DFT results

Formula, Symmetry, Method, Result, experiment
AlB2-type TaB2, P6/mmm, LDA, "N(E) within ~0.2 eV of E_F 0.324 states/eV per atom; mean magnitude of the group velocity on the Fermi surface 9.071 10⁵ m/s; ħω_p (directional average) 9.324 eV; ħω_p,ab 9.234 eV; Drude plasma frequency for light polarized along c 9.500 eV; ρ × λ (directional average) 5.675 10⁻¹⁶ Ω m²", -
TiMg3B8, No. 191, PBEsol, bulk modulus B_0 176 GPa, -
CuRh5Sc2B2, No. 139, r2SCAN, average volume per atom 14 Å3/atom, -
fluorite-type SnO2, Fm-3m, PBEsol, average volume per atom 11 Å3/atom, SnO2 (P42/mnm): volume = 11.92 Å³/atom (diffraction)